r2SCAN gives NaMgAsO4 (I-4) a CBM effective mass of 0.49 mₑ.

r2SCAN gives Ru2MnSn (Fm-3m) a volume of 14.9 Å³ per atom.

r2SCAN gives MgLaNO (Pmc21) an enthalpy of formation of -2.17 eV per atom.

r2SCAN+rVV10 with HSE06 band edges gives P42/mnm NiF2(100) on P-3m1 HfS2(0001) a valence band offset ΔEv (positive if lower in HfS2) of -2.04 eV and a conduction band offset ΔEc (positive if lower in HfS2) of 2.10 eV.

r2SCAN+rVV10 predicts that GaTi3N4 (Pm-3m) has a shear elastic modulus of 154 GPa and a Young's modulus of elasticity of 388 GPa.

HSE06 gives interstitial Sb in rhombohedral SbI3 (R-3) (remark: further charges may be stable) a charge-state transition level (-/3+) referenced to the VBM of 1.26 eV and a charge-state transition level (-/3+) under the CBM of 1.35 eV.

r2SCAN+U gives Ba3Fe3NbSi2O14 (P321) a root-mean-square displacement of Ba along one axis at 298 K of 0.090 angstrom, a root-mean-square displacement of Fe along one axis at 298 K of 0.080 angstrom, a root-mean-square displacement of Nb along one axis at 298 K of 0.080 angstrom, a root-mean-square displacement of Si along one axis at 298 K of 0.077 angstrom and a root-mean-square displacement of O along one axis at 298 K of 0.107 angstrom.

r2SCAN gives Cu3WO6 (Pa-3) a phonon cutoff frequency of 867 cm⁻¹, a maximum ωLO(Γ) of 866 cm⁻¹, a ⟨ωph⟩ of 348 cm⁻¹, a Debye temperature from the first moment of the phonon density of states of 668 K, a max. phononic bandgap width of 108 cm⁻¹ and an energy of zero-point lattice vibrations of 64.7 meV atom⁻¹.

r2SCAN gives Y2Sc2BiP (I4mm) a computed energy gap including spin-orbit interaction of 0.00 eV.

PET-OMAD-S (machine-learned potential) predicts that PbSi5 (Imm2) has an enthalpy of formation of 0.18 eV per atom.

r2SCAN predicts that ordered Mg0.5Zn0.5Se (Pmc21) has a slope of Eg(T) at 300 K from lattice expansion alone of -0.07 meV/K, a zero-point lattice expansion (ZPLE) contribution to the band gap ZPR of -19 meV and an implicit (lattice dilation) shift of Eg at 300 K from its static-lattice value of -29 meV.

r2SCAN+rVV10 gives 1T-CrTe2 (P-3m1) a net magnetization of 0.85 Bohr magnetons per atom. Experiment gives it a saturation moment per atom of 0.7 μB (magnetisation).